r2SCAN meta-GGA run on triclinic Nb₂MoO₈ in P1, +2.4% equibiaxial strain in (001) finished: volume = 14.5 Å³/atom
DFT (PBEsol) run on monoclinic Bi₂SbS₂ in C2/m, +4.5% equibiaxial strain in (001) finished: volume = 28.0 Å³/atom
r2SCAN+rVV10 run on orthorhombic C₄H₈Cl₃MnN in Cmc2₁ finished: volume = 11.7 Å³/atom; vs experimental value: volume = 12.24 Å³/atom (273 K, diffraction)
HSE06 hybrid DFT run on orthorhombic Zr₂Ru₃NiSi₃ in Amm2 finished: volume = 14.6 Å³/atom
r2SCAN meta-GGA run on monoclinic CsHF in C2/m, at a pressure of 4.5 GPa finished: volume = 18.3 Å³/atom
MACE-MPA-0 (machine-learned potential) run on cubic La₂CuSi in Fm3̄m finished: volume = 25.0 Å³/atom
r2SCAN meta-GGA run on tetragonal Pt₆CdSn in P4/mmm finished: volume = 16.1 Å³/atom
BEEF-vdW run on wurtzite magnesium telluride in P6₃mc finished: volume = 35.1 Å³/atom; vs experimental value: volume = 33.00 Å³/atom (diffraction)